compound	symmetry	functional	plasma frequency [eV]	rms Fermi velocity [×10⁵ m/s]	resistivity times mean free path [×10⁻¹⁶ Ω m²]	lowest plasma frequency [eV]	highest plasma frequency [eV]	resistivity times mean free path along best axis [×10⁻¹⁶ Ω m²]	experiment
NiSi₂ (nickel disilicide)	Cmce, No. 64	r²SCAN	4.16	5.30	16.8	3.29	4.61	14.7	NiSi2 (Fm-3m): plasma energy 4.6 eV (Drude fit to optical constants)
Zr2Ti3Bi2	C2/m	r²SCAN	1.37	1.99	55.9	1.28	1.52	45.6	-